Simulation summary

r2SCAN+rVV10 run on monoclinic K₂BaPaTe₄ [P2/m, No. 10] finished: energy above hull = 29 meV/atom, cohesive energy = 4.07 eV/atom, density = 5.02 g/cm³, formation energy with spin-orbit coupling = -1.449 eV/atom
r2SCAN run on LaOBr [P4/nmm], (100) surface, 12.3 Å film finished: surface electron affinity = 1.49 eV
r2SCAN+rVV10 shifted to the HSE06 gap run on C7H7MgNO6 [C2/c] finished: refractive index at 589 nm (perpendicular to the ab plane) = 1.50, refractive index at 589 nm (along b) = 1.86, refractive index at 589 nm (along a) = 1.86
r2SCAN run on tetragonal Hf₂ZrRh [P4/mmm, No. 123] finished: unscreened plasma energy of free electrons = 4.36 eV, least unscreened plasma energy over polarisations = 4.09 eV, lowest plasmon = 16.77 eV, plasmonic quality −ε1/ε2 at 633 nm = 0.29, sunlight absorbed by an opaque piece = 38 %, daylight through a 10 nm film = 22 %
r2SCAN run on La5Sb3Br [P63/mcm] finished: plasma energy = 2.3 eV, root mean square Fermi speed = 0.32 ×10⁶ m/s, coupling weighted logarithmic mean phonon energy = 11 meV, coupling weighted root mean square phonon energy = 11 meV, lambda times mean square phonon energy = 46 meV², phonon energy below which half of lambda lies = 11 meV
PBEsol run on rhombohedral InGa₃N₄ [R3m, No. 160], sheared by +2.25% between the [11̄00] and [112̄0] axes finished: computed band gap = 0.49 eV [experimental value: InGa3N4 (alloy, P63mc): band gap 2.55 eV (film, 105 nm, 295 K, optical transmission)]
r2SCAN run on tetragonal V₄FeRu₅ [P4/mmm, No. 123] finished: interband ε2 (0.5 eV) = 75, interband ε2 (0.75 eV) = 38, interband ε2 (1 eV) = 26, interband ε2 (1.25 eV) = 31, interband ε2 (1.5 eV) = 37, interband ε2 (2 eV) = 36
PBEsol run on tetragonal MnFe₂Pt₂Ni₅ [P4mm, No. 99], uniaxial strain ∥ [001]: -2.4% finished: mean transverse strain = 1.069 %